## alpha-V2O5 in Pmmn
DFT (r2SCAN) results
formation energy: -2.47 eV per atom
experimental value: formation enthalpy = -1550 kJ/mol, or -2.295 eV/atom (298 K, Kubaschewski thermochemical tables)